DFT results

According to PBE, NbO6Pb2Sn [Pmm2, #25] has a density of 7.310 g/cm³, a mean distance to the nearest neighbour of 2.059 Å, a lattice constant a of 3.964 Å, a lattice constant b of 8.072 Å, a lattice constant c of 5.125 Å and a mean distance from the Nb site to its 5 nearest neighbours of 1.962 Å.
At the r2SCAN level, Mn4O5 [I4/m] shows a largest atomic moment of 3.56 μB, a magnetisation of 0.00 T, a size of the spin polarisation at Fermi level of 0.0 % and a lead of parallel spins over the best other order of -32 meV per magnetic atom.
At the r2SCAN level, ReMnB [Fmmm] shows a density of 12.81 g/cm³, an energy above competing phases of -10 meV/atom, a cohesive energy of 5.98 eV/atom and a states at Fermi level of 0.35 per eV per atom.
According to PET-OMAD-S (machine-learned potential), alpha-Zr [P63/mmc] (at 3 GPa) has a shear modulus (Hill average) of 27.90 GPa, a Young's modulus (Hill average) of 76.41 GPa, an elastic constant C11 of 128.7 GPa, an elastic constant C12 of 77.37 GPa, an elastic constant C13 of 74.95 GPa and an elastic constant C33 of 169.2 GPa. In the lab, Zr (P63/mmc) at ambient pressure shows a shear modulus of 32.8 GPa, a Young's modulus of 94.5 GPa and a C13 of 65.3 GPa (single crystal, ultrasonic). In the lab, Zr (hcp, P63/mmc) at ambient pressure shows a C12 of 72.8 GPa (single crystal, 298 K) and a C33 of 164.8 GPa (single crystal, 298 K). In the lab, Zr (hexagonal, P63/mmc) at ambient pressure shows a C11 of 144 GPa (single crystal, 298 K).
According to r2SCAN, AgCmO2 [R-3m, #166] has a volume of 18.1 Å³/atom.
According to B3LYP, BInN2 [P-4m2, #115] has a computed band gap of 2.47 eV.
At the r2SCAN, averaged at 300 K level, elpasolite BiF6NaRb2 shows a mean hole mass of 6.45 mₑ.
At the vdW-DF-C09 level, CdTi [P4/nmm, #129] shows a volume of 18.2 Å³/atom. Measurements on it find a volume of 18.88 Å³/atom (diffraction).
At the WC level, zinc-blende BP [F-43m] (-4.5% biaxial strain in the (111) plane, other dimensions held) shows a hole mass (harmonic mean over directions) of 0.285 m_e.
According to r2SCAN with spin-orbit coupling, stannite Cu2GeHgS4 has a spin splitting at the conduction edge in r2SCAN of 0.000 meV, a Rashba coefficient of the conduction edge in r2SCAN of 0.09 eV Å, a share of the conduction edge's spins on one axis in r2SCAN of 50 %, an overall share of the conduction edge's spins on one axis in r2SCAN of 50 % and a valley splitting of the valence edge in r2SCAN of 0.000 meV.
At the PBEsol level, N2Ti3 [Immm, #71] shows a volume of 11.1 Å³/atom.
According to r2SCAN+rVV10, the (110) Cl2F5Pb2Tl surface [C2/m, #12] has a surface energy of 0.06 J/m2.
At the r2SCAN+U level, F6NiPtRb2 [I4/mmm, #139] shows a largest atomic moment of 1.71 μB, a magnetisation of 0.00 T and a lead of parallel spins over the best other order of -5.7 meV per magnetic atom.
At the r2SCAN+rVV10 with independent particles and HSE06's gap, at long wavelengths level, Ge2O5Rb2 [R32, #155] (gap: HSE06, wavelength: 589, thickness: 500) shows a long-wave refractive index by independent particles of 1.59 and a long-wave birefringence by independent particles of 0.030.
At the r2SCAN level, Th2Cu2ZnGe [P-6m2] shows a shear modulus of 34 GPa and a Young's modulus of 91 GPa.
At the r2SCAN+U level, ClF2Fe [P4_2/mnm, #136] shows a net moment of 0.00 μB/atom.